Cs3MnH5 (space group I4/mcm) by DFT-r2SCAN => vibrational entropy (50 K) 68.4 J/(mol K), vibrational entropy (100 K) 130.5 J/(mol K), vibrational entropy (200 K) 212.4 J/(mol K), vibrational entropy (298 K) 271.8 J/(mol K), vibrational entropy (600 K) 397.8 J/(mol K), vibrational entropy (1000 K) 502.2 J/(mol K)
NbNi7 (space group Fm-3m) by PBEsol+DMFT => electronic heat capacity coefficient γ 42.784 mJ/(mol K²)
Y4SnSe2 (space group Cmcm, #63) by r2SCAN+rVV10 => energy above hull 35 meV/atom, cohesive energy 5.22 eV/atom, states at Fermi level 0.63 per eV per atom, unenhanced Sommerfeld coefficient 10.36 mJ/(mol K²), density 5.63 g/cm³, formation energy with spin-orbit coupling -1.472 eV/atom
zinc-blende InP (space group F-43m) by DFT-r2SCAN => mean linear thermal expansion coefficient at 300 K 4.678 10⁻⁶/K, mean Grüneisen parameter at 300 K 0.660, heat capacity at constant pressure at 300 K 45.24 J/(mol K), entropy at 298.15 K 63.34 J/(mol K); vs expt.: linear thermal expansion coefficient 4.5 10⁻⁶/K (zincblende, 298 K), Grüneisen parameter 0.6 (high-temperature value, thermal expansion), heat capacity 45.44 J/(mol K) (cubic), standard entropy 14.28 cal/(mol K) (298 K)
Ni2AlP(0 1 0) surface (space group P21/c, #14), 5.4 Å thick layer by PBEsol+DMFT => electronic heat capacity coefficient γ 5.292 mJ/(mol K²)
Mg8Pd2Sn (space group Imm2, #44) by DFT-r2SCAN => energy above hull 60 meV/atom, cohesive energy 2.60 eV/atom, states at Fermi level 0.29 per eV per atom, unenhanced Sommerfeld coefficient 7.6 mJ/(mol K²), density 3.95 g/cm³, formation energy with spin-orbit coupling -0.315 eV/atom
Sc4AsS4 (space group I4/m) by DFT-r2SCAN => energy above hull 73 meV/atom, cohesive energy 5.43 eV/atom, states at Fermi level 0.28 per eV per atom, unenhanced Sommerfeld coefficient 5.94 mJ/(mol K²), density 3.49 g/cm³
NbAs (space group I41md, #109), (100)-plane biaxial strain: +2.4% by PBEsol+DMFT (remark: doubtful: the k-mesh, or the interpolation on it, may be too coarse) => electronic heat capacity coefficient γ 0.604 mJ/(mol K²); vs expt.: NbAs (I41md): Sommerfeld coefficient 0.09 mJ/(mol K²) (below 7 K, by thermal relaxation calorimetry, on three single crystals together)
BaCuScTe2Se (space group Cmcm, #63) by r2SCAN+rVV10 => vibrational entropy (50 K) 37.8 J/(mol K), vibrational entropy (100 K) 102.6 J/(mol K), vibrational entropy (200 K) 192.0 J/(mol K), vibrational entropy (298 K) 249.0 J/(mol K), vibrational entropy (600 K) 352.2 J/(mol K), vibrational entropy (1000 K) 427.8 J/(mol K)
Na3Zn2P3 (space group Imma, #74) by PET-MAD, harmonic, at constant volume, on a structure that the potential relaxed and DFT didn't => harmonic heat capacity at 298 K by a learned potential 184.8 J/(mol K)
CoNi14Al (space group Amm2) by DFT-r2SCAN => energy above hull 45 meV/atom, cohesive energy 4.66 eV/atom, states at Fermi level 1.09 per eV per atom, unenhanced Sommerfeld coefficient 41.0 mJ/(mol K²), density 8.84 g/cm³
YZn12 (space group I4/mmm) by DFT-r2SCAN => vibrational entropy (50 K) 58 J/(mol K), vibrational entropy (100 K) 183 J/(mol K), vibrational entropy (200 K) 370 J/(mol K), vibrational entropy (298 K) 493 J/(mol K), vibrational entropy (600 K) 714 J/(mol K), vibrational entropy (1000 K) 879 J/(mol K)
SrPdSn (space group P21/c) by DFT-r2SCAN => energy above hull 0.0 meV/atom, cohesive energy 3.86 eV/atom, states at Fermi level 0.25 per eV per atom, unenhanced Sommerfeld coefficient 1.80 mJ/(mol K²), density 6.48 g/cm³, formation energy with spin-orbit coupling -0.806 eV/atom
Y4Pd2InGe4 (space group C2/m, #12) by DFT-r2SCAN => energy above hull 0.0 meV/atom, cohesive energy 4.83 eV/atom, states at Fermi level 0.26 per eV per atom, unenhanced Sommerfeld coefficient 6.8 mJ/(mol K²), density 7.06 g/cm³
η-carbide-type Ti4Ni2O by r2SCAN, harmonic, at constant volume => harmonic heat capacity at 298 K by r2SCAN 153.3 J/(mol K)
RuGe (space group P6/mmm), on the lattice of FeGe by PBEsol+DMFT => electronic heat capacity coefficient γ 9.246 mJ/(mol K²)
Co2Ga2Ge (space group P-3m1), (10-10) surface, 3.4 Å film by PBEsol+DMFT => electronic heat capacity coefficient γ 15.905 mJ/(mol K²)
KZnCrF6 (space group P-31c, #163) by r2SCAN+U => vibrational entropy (50 K) 22.5 J/(mol K), vibrational entropy (100 K) 68.4 J/(mol K), vibrational entropy (200 K) 157.5 J/(mol K), vibrational entropy (298 K) 227.7 J/(mol K), vibrational entropy (600 K) 370.8 J/(mol K), vibrational entropy (1000 K) 482.4 J/(mol K)
Zr9V4S (space group Cmcm, #63) by DFT-r2SCAN => energy above hull 44 meV/atom, cohesive energy 5.43 eV/atom, states at Fermi level 1.02 per eV per atom, unenhanced Sommerfeld coefficient 33.7 mJ/(mol K²), density 6.30 g/cm³
gamma''-NbNi3 (space group I4/mmm) by PBEsol+DMFT => electronic heat capacity coefficient γ 4.564 mJ/(mol K²)
rutile CrO2 (space group P42/mnm) by r2SCAN+U => energy above hull 0.0 meV/atom, states at Fermi level 0.14 per eV per atom, unenhanced Sommerfeld coefficient 0.96 mJ/(mol K²), density 4.90 g/cm³; vs expt.: Sommerfeld coefficient 2.499 mJ/(mol K²) (fit including T^3/2 magnon term, specific heat), density 4.9 g/cm³
Na2CuAuTe2 (space group P-6m2, #187) by r2SCAN+rVV10 => energy above hull 51 meV/atom, cohesive energy 3.08 eV/atom, states at Fermi level 0.01 per eV per atom, unenhanced Sommerfeld coefficient 0.12 mJ/(mol K²), density 6.30 g/cm³, formation energy with spin-orbit coupling -0.539 eV/atom
Ba2CaCu2ZnO6 (space group P4/mmm, #123) by PBEsol+DMFT => electronic heat capacity coefficient γ 9.41 mJ/(mol K²)
LaZrRh (space group P4/nmm, #129) by DFT-r2SCAN => energy above hull 0.0 meV/atom, cohesive energy 5.65 eV/atom, states at Fermi level 0.97 per eV per atom, unenhanced Sommerfeld coefficient 6.87 mJ/(mol K²), density 7.46 g/cm³